{"formula": "LuCuO3", "sg": "No. 57", "case": "[010], [001] shear strain component = +1.5%", "xc": "HSE06", "calculated band gap [eV]": 2.3}
{"formula": "AgScO2", "sg": "Pna21", "xc": "an optimally tuned hybrid with spin-orbit coupling", "calculated band gap [eV]": 3.8, "observed": "AgScO2 (R-3m): optical gap 3.8 eV (powder, diffuse reflectance)"}
{"formula": "Sn(AsO4)(OH)", "sg": "No. 2", "xc": "HSE06", "calculated band gap [eV]": 4.5}
{"formula": "VRuPtAu", "sg": "No. 47", "case": "+3% biaxial strain in (100), no Poisson relaxation", "xc": "r2SCAN+D3(BJ)-ATM", "remark": "doubtful", "calculated band gap [eV]": 0.0}